Computed values

Ba2LuSi2O2S4F3 (space group P4/mmm); PBEsol ΔSCF, scaled to measurement; predicted lowest Ce³⁺ 4f → 5d excitation energy 2.70 eV
cubic BaF2 (space group Fm-3m, cubic); r2SCAN+U ΔSCF, scaled to measurement; predicted lowest Ce³⁺ 4f → 5d excitation energy 4.22 eV
LaMgAlSiN4 (space group P3_1, trigonal); r2SCAN+U ΔSCF, scaled to measurement; predicted lowest Ce³⁺ 4f → 5d excitation energy 2.26 eV
CaY2BeO5 (space group Pna2_1, orthorhombic); PBEsol ΔSCF, scaled to measurement; predicted lowest Ce³⁺ 4f → 5d excitation energy 2.89 eV
BaSrLaAlO5 (space group Pbcm, orthorhombic); PBEsol ΔSCF, scaled to measurement; predicted lowest Ce³⁺ 4f → 5d excitation energy 2.88 eV